First-principles data

With r²SCAN+rVV10, we obtain for Pb2CuCs3Ge2 [Pmmn, No. 59] a volume per atom of 37.8 Å^3/atom. With PBEsol, we obtain for K3As [P63/mmc, No. 194] a B_0 of 14 GPa. With r²SCAN, we obtain for Zr4CN3 [I4/mmm, No. 139] a density ρ of 7.06 g/cm^3, an energy above the lowest-energy combination of other phases of -1 meV atom⁻¹, a cohesive energy of the solid of 7.34 eV/atom and a DOS at the Fermi level of 0.27 per eV per atom. Calculations on TiCuAl [I4mm] with PET-OMat-S (machine-learned potential) yield a minimum optical phonon frequency ω_min at the Γ point (imaginary modes negative) of 182.7 cm-1. Calculations on an ultrathin sheet of MoW2S4Se2 [Cm, No. 8] (1 monolayer) with PBE+D3(BJ) yield a cleavage energy E_cl of 0.55 J/m^2. In experiments on PbMg2 (Fm-3m), the volume is 26.62 Å³/atom (diffraction). Calculations on antifluorite PbMg2 with LDA yield a volume per atom of 25.4 Å^3/atom. Calculations on PbP2O7 [P21] with r²SCAN+rVV10 yield a magnetic moment per atom of 0.00 μB/atom. With HSE06, we obtain for cubic Na3PSe4 a theoretical minimum direct energy gap of 2.01 eV.